Simulation summary

1. NbAs (space group No. 109): r2SCAN energy above hull 0.0 meV/atom, cohesive energy 5.44 eV/atom, states at Fermi level 0.06 per eV per atom, unenhanced Sommerfeld coefficient 0.30 mJ/(mol K²), density 7.92 g/cm³ [measured: Sommerfeld coefficient 0.09 mJ/(mol K²) (below 7 K, by thermal relaxation calorimetry, on three single crystals together), density 7.93 g/cm³ (tetragonal)]
2. Rh₃Ni (space group No. 139): PBEsol+DMFT electronic heat capacity coefficient γ 22.064 mJ/(mol K²)
3. Mg₃Rh₂P₂ (space group No. 57): r2SCAN energy above hull 20 meV/atom, cohesive energy 4.03 eV/atom, states at Fermi level 0.29 per eV per atom, unenhanced Sommerfeld coefficient 4.76 mJ/(mol K²), density 4.97 g/cm³
4. Mg₂RuGa (space group No. 194): PBEsol+DMFT electronic heat capacity coefficient γ 4.292 mJ/(mol K²)
5. Ga₂Ge₇ (space group No. 166): PET-MAD, harmonic, on a structure that the potential relaxed and DFT didn't ratio of the lowest phonon gap's upper edge to its lower (1 if there is no gap) by a learned potential 1, zero-point energy by a learned potential 32.5 meV per atom, vibrational entropy at 298 K by a learned potential 305.1 J/(mol K)
6. ScNi₃As₂ (space group No. 12): PET-OMat, by thermodynamic integration melting point by a universal potential 1186 K, heat of fusion by a universal potential 98.4 kJ/mol, change of volume on melting by a universal potential 4.8 %
7. MnIr6Al5 (space group Cmmm): r2SCAN energy above hull 0.0 meV/atom, cohesive energy 6.29 eV/atom, states at Fermi level 0.14 per eV per atom, unenhanced Sommerfeld coefficient 3.8 mJ/(mol K²), density 13.75 g/cm³, formation energy with spin-orbit coupling -0.934 eV/atom
8. Ni₂Pt₂SnSi (space group No. 99): r2SCAN energy above hull 118 meV/atom, cohesive energy 5.19 eV/atom, states at Fermi level 0.24 per eV per atom, unenhanced Sommerfeld coefficient 3.36 mJ/(mol K²), density 12.62 g/cm³, formation energy with spin-orbit coupling -0.398 eV/atom
9. half-Heusler TiFeTe: r2SCAN lowest optical phonon at the zone centre (negative if imaginary) 235.1 cm⁻¹, mean linear thermal expansion coefficient at 300 K 7.970 10⁻⁶/K, mean Grüneisen parameter at 300 K 1.669, heat capacity at constant pressure at 300 K 68.70 J/(mol K), entropy at 298.15 K 79.98 J/(mol K)
10. LaZnTl (space group P63/mmc): r2SCAN energy above hull 45 meV/atom, cohesive energy 2.95 eV/atom, states at Fermi level 0.31 per eV per atom, unenhanced Sommerfeld coefficient 2.22 mJ/(mol K²), density 8.63 g/cm³, formation energy with spin-orbit coupling -0.496 eV/atom
11. Sc2ZnAl3 (space group Pmm2): r2SCAN energy above hull 11 meV/atom, cohesive energy 3.88 eV/atom, states at Fermi level 0.41 per eV per atom, unenhanced Sommerfeld coefficient 5.82 mJ/(mol K²), density 3.64 g/cm³
12. Ti₂RhPt₆ (space group No. 12): r2SCAN energy above hull 67 meV/atom, cohesive energy 6.20 eV/atom, states at Fermi level 0.72 per eV per atom, unenhanced Sommerfeld coefficient 15.21 mJ/(mol K²), density 16.84 g/cm³, formation energy with spin-orbit coupling -0.746 eV/atom
13. SrNi₃Ge₂ (space group No. 12): r2SCAN energy above hull 52 meV/atom, cohesive energy 4.33 eV/atom, states at Fermi level 0.68 per eV per atom, unenhanced Sommerfeld coefficient 9.54 mJ/(mol K²), density 6.86 g/cm³
14. Co₂AgCu (space group No. 166), (112̄0) slab, slab thickness = 5.2 Å: PBEsol+DMFT electronic heat capacity coefficient γ 81.52 mJ/(mol K²)
15. Na₃RhH₆ (space group No. 62): r2SCAN vibrational entropy (50 K) 16 J/(mol K), vibrational entropy (100 K) 53 J/(mol K), vibrational entropy (200 K) 118 J/(mol K), vibrational entropy (298 K) 167 J/(mol K), vibrational entropy (600 K) 282 J/(mol K), vibrational entropy (1000 K) 388 J/(mol K)
16. Ca₂Nb₂O₇ (space group No. 33): a learned potential, harmonic, at constant volume, without any electrons' part, on a structure that the potential relaxed and DFT didn't harmonic heat capacity at 298 K by a learned potential 212 J/(mol K) [measured: Ca2Nb2O7 (phase not stated): heat capacity 218.1 J/(mol K) (298.15 K)]
17. YScSi (space group I4/mmm): r2SCAN energy above hull 0.0 meV/atom, cohesive energy 5.01 eV/atom, states at Fermi level 0.54 per eV per atom, unenhanced Sommerfeld coefficient 3.84 mJ/(mol K²), density 3.91 g/cm³
18. ErYO2(SeO4) (space group Cc): PET-OMat, harmonic, at constant volume, on a structure that the potential relaxed and DFT didn't harmonic heat capacity at 298 K by a learned potential 173.7 J/(mol K)
19. hexagonal WSi₂ (space group No. 180): PBEsol entropy at 298.15 K 67.11 J/(mol K) [measured: WSi2 (tetragonal, I4/mmm): standard entropy 64 J/(mol K) (298 K)]
20. a-Se₀.₄₁As₀.₃Ge₀.₂₉: r²SCAN+rVV10 (remark: a learned potential made the glass) vibrational entropy at 300 K 4.67 k_B per atom, zero-point energy 28.3 meV/atom
21. Bi₂GeSe₄ (space group No. 166): r²SCAN+rVV10 isochoric heat capacity (50 K) 93.1 J/(mol K), isochoric heat capacity (100 K) 144.2 J/(mol K), isochoric heat capacity (200 K) 165.9 J/(mol K), isochoric heat capacity (298 K) 170.8 J/(mol K), isochoric heat capacity (600 K) 173.6 J/(mol K), isochoric heat capacity (1000 K) 174.3 J/(mol K)
22. a-Ta₀.₇₁Al₀.₁₇Y₀.₁₂O₂.₂₁: r²SCAN+rVV10 (remark: a learned potential made the glass) vibrational entropy at 300 K 2.37 k_B per atom, zero-point energy 73.3 meV/atom
23. Be12Sb4O21 (space group P1): a learned potential, harmonic, on a structure that the potential relaxed and DFT didn't ratio of the lowest phonon gap's upper edge to its lower (1 if there is no gap) by a learned potential 1.02, zero-point energy by a learned potential 102.2 meV per atom, vibrational entropy at 298 K by a learned potential 403 J/(mol K)
24. CaFePdGe₂ (space group No. 119): r2SCAN energy above hull 61 meV/atom, cohesive energy 4.22 eV/atom, states at Fermi level 0.42 per eV per atom, unenhanced Sommerfeld coefficient 5.00 mJ/(mol K²), density 6.35 g/cm³
25. Y₄PdPSe₂ (space group No. 10): r2SCAN energy above hull 78 meV/atom, cohesive energy 5.32 eV/atom, states at Fermi level 0.52 per eV per atom, unenhanced Sommerfeld coefficient 9.84 mJ/(mol K²), density 5.66 g/cm³
26. Ba₂Pt₃AgSb₄ (space group No. 115): r²SCAN+rVV10 energy above hull 16 meV/atom, cohesive energy 4.55 eV/atom, states at Fermi level 0.46 per eV per atom, unenhanced Sommerfeld coefficient 10.9 mJ/(mol K²), density 9.87 g/cm³, formation energy with spin-orbit coupling -0.811 eV/atom
27. MgCuP (space group No. 129): r2SCAN entropy at 298.15 K 89.01 J/(mol K)
28. CrFe₂Co (space group No. 119): PBEsol+DMFT electronic heat capacity coefficient γ 23.644 mJ/(mol K²)
29. KCu6P2 (space group P4/mmm): r2SCAN energy above hull 21 meV/atom, cohesive energy 3.63 eV/atom, states at Fermi level 0.33 per eV per atom, unenhanced Sommerfeld coefficient 7.11 mJ/(mol K²), density 5.46 g/cm³
30. BaCoN3 (space group C2/m): r2SCAN isochoric heat capacity (50 K) 30.0 J/(mol K), isochoric heat capacity (100 K) 54.0 J/(mol K), isochoric heat capacity (200 K) 80.0 J/(mol K), isochoric heat capacity (298 K) 94.5 J/(mol K), isochoric heat capacity (600 K) 111.5 J/(mol K), isochoric heat capacity (1000 K) 118.5 J/(mol K)
31. CaPd₂Al₄ (space group No. 136): r2SCAN energy above hull 68 meV/atom, cohesive energy 4.20 eV/atom, states at Fermi level 0.44 per eV per atom, unenhanced Sommerfeld coefficient 7.21 mJ/(mol K²), density 4.86 g/cm³
32. Pt₂Pd₂Co₅ (space group No. 12): PBEsol+DMFT electronic heat capacity coefficient γ 206.64 mJ/(mol K²)